DFT results

## TaCuS2 (#194)
r²SCAN results
N(E_F) including spin-orbit coupling: 0.05 per eV per atom
cohesive energy including spin-orbit coupling: 5.18 eV per atom

## ordered Sn0.5Si3.5Ge3C (#160)
PET-OMat-S (machine-learned potential) results
single-crystal elastic constant C44: 48.09 GPa
Voigt-Reuss-Hill Poisson ratio ν_VRH: 0.235
empirical Vickers hardness estimate: 7.766 GPa
v_L (polycrystal): 6.025 km s⁻¹
transverse sound velocity v_t of the polycrystalline aggregate: 3.547 km s⁻¹
θ_D from the mean sound velocity: 433.5 K

## ordered In0.25Al0.75P0.5As0.5 (#38), +3.6% [100] uniaxial strain
GGA-PBEsol results
E(ε) − E(0): 8.956 meV/atom
uniaxial stress (+ tensile, − compressive): 3.464 GPa

## SrBa2O3 (#70)
r²SCAN results
Pugh's ratio B/G: 1.88
compressional wave velocity: 4.88 km s⁻¹
shear wave velocity: 2.72 km s⁻¹
average sound velocity: 3.03 km s⁻¹
Debye temperature (Θ_D): 333 K
minimum lattice thermal conductivity: 0.78 W/(m·K)

## GaAgBa (#12)
r²SCAN results
barium 5p occupation number per atom: 6.0
centroid of the occupied Ba 5p PDOS (E_F = 0): -14.06 eV
silver 4d occupation number per atom: 9.8
centroid of the occupied Ag 4d PDOS (E_F = 0): -4.91 eV
gallium 4s occupation number per atom: 1.5
centroid of the occupied Ga 4s PDOS (E_F = 0): -6.06 eV

## ZnCuPt2Hf2 (#72)
r²SCAN results
hyperbolic window width: 0.00 eV
average interband ε₂ between 800 and 2500 nm: 39

## ZrSrSi2O7 (#14)
PBE0 results
calculated bandgap energy: 7.5 eV

## ordered Cd0.5Hg0.5S0.5Te0.5 (#8)
HSE results
calculated bandgap energy: 0.6 eV

## C12H20N4O12P4 (#2)
r2SCAN+rVV10 shifted to the HSE06 gap results
refractive index for 589 nm light polarised at an angle of 43° to the b-axis: 1.53
refractive index n at 29° from [100] (λ = 589 nm): 1.71
n(589 nm) at 31° from c: 1.74

## TaY3O7 (#2), electrons in the conduction band
r2SCAN + spin-orbit coupling results
S at carrier concentration 1e+18 cm⁻³ and T = 300 K: -648 μV/K
S at carrier concentration 1e+19 cm⁻³ and T = 300 K: -450 μV/K
S at carrier concentration 1e+20 cm⁻³ and T = 300 K: -252 μV/K
S at carrier concentration 1e+21 cm⁻³ and T = 300 K: -76 μV/K

## ordered Mg0.75Hg0.25S (#215)
GGA-PBEsol results
remark: doubtful: two programs disagree under PBEsol
lowest zone-centre optic mode frequency (negative when imaginary): 53.88 cm⁻¹

## P63/mmc YSF(0001) on I4/mmm Ba2PbO4(112)
r2SCAN+rVV10 results
work of separation W_sep: 1.85 J m⁻²
shortest film–substrate distance: 2.15 angstrom
interfacial dipole: 2.72 eV

## YMgNi (Pmma)
r²SCAN results
hyperbolic window width: 0.00 eV
average interband ε₂ between 800 and 2500 nm: 44

## BaInNbO5 (C2/c)
r²SCAN results
b-axis electron effective mass: 0.51 m_e
electron effective mass along a direction 3° from [101]: 0.57 m_e
[10−1]-direction electron mass: 0.97 m_e

## AlPd2Mg2 (#71), +1.5% [001] uniaxial strain
r²SCAN results
lowest zone-centre optic mode frequency (negative when imaginary): 84.17 cm⁻¹

## V7S8 (C2)
r²SCAN results
V 3d contribution to N(E_F) in states per eV per V atom: 1.37
S 3p contribution to N(E_F) in states per eV per S atom: 0.23

## NbFr3TeS3 (#160)
r2SCAN+rVV10 results
barycentre of the filled part of the S 3p band referenced to the valence band edge E_v: -1.34 eV

## CaCrP2O7 (P21/c)
r2SCAN+U results
magnetic moment per atom: 0.0 μB/atom

## Rh12Hf4P (#229)
r²SCAN results
mean Bader basin volume V_Bader of Hf: 12.3 Å3
mean Bader basin volume V_Bader of Rh: 16.4 Å3
mean Bader basin volume V_Bader of P: 9.5 Å3

## AgBiO3 (R-3), electrons
r2SCAN + spin-orbit coupling results
remark: The undoped crystal's own electrons and holes change the coefficient by 10 μV/K or more up to 10²⁰ per cm³ at 300 K, up to 10²⁰ at 600 K and up to 10²⁰ at 900 K, and the second set's often at heavier doping and lower temperature too. Those values hang on the overlap, and on giving electrons and holes the same relaxation time. r2SCAN can close a real gap. HSE06 gives these bands no gap
S at carrier concentration 1e+18 cm⁻³ and T = 900 K: -52 μV/K
S at carrier concentration 1e+19 cm⁻³ and T = 900 K: -52 μV/K
S at carrier concentration 1e+20 cm⁻³ and T = 900 K: -53 μV/K
S at carrier concentration 1e+21 cm⁻³ and T = 900 K: -38 μV/K

## Sn3Pt2Ca (#224)
GGA-PBEsol results
magnetic moment per atom: 0.0 μB/atom

## C20H16N14Ni (#2)
r2SCAN+rVV10 results
m*_h,a: 26 m_e

## AgMoO3F (P21/m), electrons
r2SCAN + spin-orbit coupling results
S at carrier concentration 1e+18 cm⁻³ and T = 600 K: -773 μV/K
S at carrier concentration 1e+19 cm⁻³ and T = 600 K: -575 μV/K
S at carrier concentration 1e+20 cm⁻³ and T = 600 K: -379 μV/K
S at carrier concentration 1e+21 cm⁻³ and T = 600 K: -200 μV/K

## ZnNiRuY2 (#44), +2% (001) biaxial strain, out-of-plane dimension fixed
r²SCAN results
lowest zone-centre optic mode frequency (negative when imaginary): 84.58 cm⁻¹

## SrLa2SnN (P4/mmm)
r2SCAN+rVV10 results
mean Bader basin volume V_Bader of Sr: 19.3 Å3
mean Bader basin volume V_Bader of La: 24.9 Å3
mean Bader basin volume V_Bader of Sn: 48.6 Å3
mean Bader basin volume V_Bader of N: 16.2 Å3

## Heusler MnRu2Ge
revPBE+D3 results
spin moment per Mn atom: 2.97 μ_B
experimental value: ordered moment 3.8 μB (for Mn, neutron diffraction)

## ErSm3Tl4S8 (#166)
r2SCAN+rVV10 shifted to the HSE06 gap results
remark: 4f levels left out
calculated absorption onset energy minus bandgap: 0.95 eV
photon energy at which the direct absorption coefficient reaches 10 μm⁻¹: 3.75 eV
direct absorption coefficient at 589 nm: 0.00 per μm
ideal solar cell efficiency for a 0.5 μm thick absorber with direct absorption only: 2.9 %

## SnCo2Y2 (#65)
r²SCAN results
largest spin magnetic moment in an atom-centered sphere: 1.62 μ_B

## Al3Ag5Sr2 (#21)
DFT-LDA results
density of electronic states g(E) within roughly 0.4 eV on either side of the Fermi level: 0.361 states/eV per atom

## SnIn2La5 (#140)
r²SCAN results
N(E_F) including spin-orbit coupling: 0.76 per eV per atom

## monoclinic SnCsCl3 (#14), (010) face, a half layer of Cs termination above SnCl
r2SCAN+rVV10 results
scalar surface stress ½ Tr f (positive if tensile): 0.1 N/m

## FeLa3O6 (#36)
r2SCAN+U results
μ_Fe: 3.74 μ_B